Compound; Symmetry; Case; Theory; Remark; Result; experimental value
defect chalcopyrite Ga2HgS4; -; -; an optimally tuned hybrid (PBE-based); -; "optimally tuned short-range exact-exchange fraction 26.1 %; spread of the Wannier function used for tuning 2.36 Å²"; -
Ca2N2Zn; #139; -; HSEsol; -; theoretical direct gap E_g,dir 1.966 eV; smallest direct gap 1.9 eV (crystalline Ca2N2Zn, powder)
ClNO3; #4; -; r2SCAN+D4; -; enthalpy of formation -0.1 eV per atom; -
Ba2Ca2H12Rh3; #69; -; DFT (PBEsol); -; enthalpy of formation -0.6 eV per atom; -
BaBeSn3; Pm-3m; -; r2SCAN meta-GGA; -; "crystallographic density D_x 6.10 g/cm³; E_compound − E_competing phases 379 meV/atom; cohesive energy 3.16 eV per atom; DOS at the Fermi level 0.47 per eV per atom"; -
rock-salt SSr; #225; -; PBEsol on HSE06 bands with spin–orbit coupling; -; μ_n (directional avg., T = 300 K) 55.77 cm2/V·s; -
HgS2Tl2; #61; -; HSE06 hybrid DFT; -; "theoretical min. direct gap 1.83 eV; theoretical electronic band gap E_g with SOC included 1.62 eV"; -
rock-salt NaCl; Fm-3m; -; LAK; -; elastic stiffness coefficient c11 63.40 GPa; C11 49.6 GPa (cubic, single crystal)
FK; #216; -; DFT (PBE); -; atomic volume 26 Å3/atom; FK (Fm-3m): volume 19.11 Å³/atom (diffraction)
Ge2Mn3Sb; #63; double counting: fixed, kelvin: 600; PBEsol+DMFT at 600 K with a fixed double counting; -; minimum of the magnetic-ion character at the VBM and at the CBM (DMFT, 0 if gapless or if the gap is set by a wide band) 0.0 %; -
AsHRhSr; #129; -; r2SCAN meta-GGA; -; "crystallographic density D_x 6.20 g/cm³; E_compound − E_competing phases -5 meV/atom; DOS at the Fermi level 0.48 per eV per atom"; -
CaLiSb; #62; -; HSE06 hybrid DFT; -; theoretical min. direct gap 1.22 eV; -
BCaN; #139; -; r2SCAN meta-GGA; -; magnetic moment per atom 0.0 Bohr magnetons per atom; -
hcp Ag; P63/mmc; -3% biaxial strain in the (0001) plane; DFT-LDA; doubtful; E(ε) − E(0) 23.82 meV/atom; -
GeSY; #129; -; r2SCAN+rVV10; -; enthalpy of formation -1.6 eV per atom; -
B2NP; #122; +1% (110) biaxial strain; vdW-DF-C09; -; theoretical E_g 2.3 eV; -
ReAl; P4/nmm; -; PBEsol with the coupling to phonons; -; Sommerfeld constant γ 0.86 mJ/(mol K²); -
A15 InNb3; -; -; r2SCAN meta-GGA; -; enthalpy of formation -0.1 eV per atom; -
Al2CaSe4; #66; -; r2SCAN meta-GGA; -; "crystallographic density D_x 3.83 g/cm³; cohesive energy 4.17 eV per atom"; -
I4MgSn; #12; -; r2SCAN+rVV10; -; magnetic moment per atom 0.0 Bohr magnetons per atom; -
ZnTe; F-43m; +1.6% biaxial strain in the (001) plane, other dimensions held; revPBE; -; "E(ε) − E(0) 4.018 meV/atom; direction-averaged in-plane stress σ_ip (positive for tension) 1.309 GPa"; -
cubic F2Sr; #225; +0.75% (110) biaxial strain; DFT (PBEsol); -; "lowest optical phonon frequency at Γ (imaginary shown as negative) 206.8 1/cm; average κ_L at 300 K 7.735 W/(m K); κ_l,avg (300 K, no isotope scattering) 7.745 W/(m K)"; F2Sr (Fm-3m): thermal conductivity 8 W/(m K) (undoped)
Cd2O7P2; #12; -; r2SCAN meta-GGA; -; "crystallographic density D_x 4.82 g/cm³; E_compound − E_competing phases -37 meV/atom; cohesive energy 4.74 eV per atom"; Cd2O7P2 (P-1): density 4.965 g/cm³ (288 K)
MnO7S2; #5; double counting: following, kelvin: 600; PBEsol+DMFT at 600 K; -; "minimum of the magnetic-ion character at the VBM and at the CBM (DMFT, 0 if gapless or if the gap is set by a wide band) 3 %; mean persistent Mn moment (DMFT) 4.9 Bohr magnetons"; -
Bi2IBr; C2/m; -; r2SCAN+rVV10; -; atomic volume 37 Å3/atom; -
GeH4; #20; -; r2SCAN+D4; -; crystallographic density D_x 2.07 g/cm³; -
CHfNTi; #123; with the lattice vectors of HfZrCN; DFT (PBEsol); -; "mean distance to the closest neighbouring atom 2.289 angstrom; Ti-site bond length averaged over the 6 nearest neighbours 2.292 angstrom"; -
Fe3O6V; #33; -; r2SCAN+U; -; crystallographic density D_x 4.89 g/cm³; -
Cl3LiPd; #161; -; r2SCAN+rVV10; -; "crystallographic density D_x 3.74 g/cm³; E_compound − E_competing phases 47 meV/atom; cohesive energy 3.23 eV per atom"; -
MgZnO2; P3m1; -; DFT (PBE); -; "lattice constant a 3.298 angstrom; cell length c 10.44 angstrom"; -
LiMoO2; #166; -; r2SCAN+U; -; "crystallographic density D_x 5.53 g/cm³; E_compound − E_competing phases -38 meV/atom"; -
CeLuCo4; F-43m; -; a learned potential, Reuss's bound at 300 K, on a structure that the potential relaxed and DFT didn't; -; MLFF Reuss bound on the bulk modulus at T = 300 K 97.4 GPa; -